Lattice constant c, by material and method

### CdGa2S4 (I-4)
| source | value | notes |
|---|---|---|
| LDA | 10.11 Å | calculated |
| experiment | 10.19 Å | single crystal |
| experiment | 10.08 Å | defect chalcopyrite, 298 K |

### EuPd2Si2 (I4/mmm)
| source | value | notes |
|---|---|---|
| HSE06 | 9.894 Å | calculated |
| LDA | 9.877 Å | calculated |
| PBE0 | 9.884 Å | calculated |
| experiment | 9.88 Å | 295 K, synchrotron powder X-ray diffraction |
| experiment | 9.863 Å | 300 K, powder X-ray diffraction |

### Na2UF8 (I4/mmm)
| source | value | notes |
|---|---|---|
| HSE06 | 10.49 Å | calculated |
| experiment | 11.2 Å | single crystal, X-ray diffraction |

### Ba2NiTeO6 (R-3m)
| source | value | notes |
|---|---|---|
| PBE+U | 28.95 Å | calculated |
| experiment | 28.547 Å | trigonal R-3m perovskite-like, ceramic, temperature-dependent powder XRD |

### beta-MoSi2 (P6422)
| source | value | notes |
|---|---|---|
| PBE | 6.614 Å | calculated |
| r²SCAN | 6.579 Å | calculated |
| PBEsol | 6.573 Å | calculated |
| experiment | 6.57 Å | powder XRD |
| experiment | 6.55 Å | CrSi2 type, hexagonal, 300 K |

### ThCr2Si2-type SrPd2Sb2 (I4/mmm)
| source | value | notes |
|---|---|---|
| r²SCAN | 11.02 Å | calculated |
| PBEsol | 10.89 Å | calculated |
| experiment | 10.737 Å | high-temperature form, ThCr2Si2 type |

### Na3Li(SO4)2·6H2O (R3c)
| source | value | notes |
|---|---|---|
| HSE06 | 30.34 Å | calculated |
| PBE0 | 30.34 Å | calculated |
| r²SCAN | 30 Å | calculated |
| experiment | 30.19 Å | - |

### Sr3CoZnO6 (R-3c)
| source | value | notes |
|---|---|---|
| r²SCAN | 10.81 Å | calculated |
| experiment | 10.888 Å | K4CdCl6 type |

### 2H-LaBr2
| source | value | notes |
|---|---|---|
| PBE+D3(BJ) | 13.68 Å | calculated |
| experiment | 13.9 Å | diffraction |

### K4CdCl6 (R-3c)
| source | value | notes |
|---|---|---|
| HSE06 | 15.04 Å | calculated |
| r²SCAN | 14.93 Å | calculated |
| PBEsol | 14.79 Å | calculated |
| experiment | 14.95 Å | diffraction |
| experiment | 14.93 Å | hexagonal |

### ErRhIn5 (P4/mmm)
| source | value | notes |
|---|---|---|
| PBEsol | 7.406 Å | calculated |
| experiment | 7.377 Å | single crystal, single-crystal X-ray diffraction |

### Th2Ge (I4/mcm)
| source | value | notes |
|---|---|---|
| r²SCAN | 6.084 Å | calculated |
| experiment | 6.08 Å | x-ray diffraction |

### GeO2 (P43212)
| source | value | notes |
|---|---|---|
| PBE | 7.313 Å | calculated |
| PBEsol | 7.19 Å | calculated |
| experiment | 7.06 Å | α-cristobalite type |

### RbScS2 (R-3m)
| source | value | notes |
|---|---|---|
| HSE06 | 22.72 Å | calculated |
| PBEsol | 22.46 Å | calculated |
| experiment | 22.656 Å | 293 K, diffraction |

### delafossite PtCoO2
| source | value | notes |
|---|---|---|
| PBEsol | 17.73 Å | calculated |
| LDA | 17.61 Å | calculated |
| r²SCAN | 17.8 Å | calculated |
| experiment | 17.808 Å | delafossite 3R, 300 K, hexagonal setting, x-ray diffraction |

### C36 TiCo2
| source | value | notes |
|---|---|---|
| PBEsol | 15.11 Å | calculated |
| experiment | 15.37 Å | C36, MgNi2 type |
| experiment | 15.401 Å | hexagonal |
| experiment | 15.42 Å | C36, Co-rich |
| experiment | 15.392 Å | TiCo2(h), hexagonal |